orthorhombic LuFeO$_{3}$ by PBEsol -> Fe spin moment 3.42 Bohr magnetons; vs measured: LuFeO3 (P63cm): ordered moment = 2.84 μB (for Fe, at 6 K, by neutron diffraction, on a bulk sol-gel sample)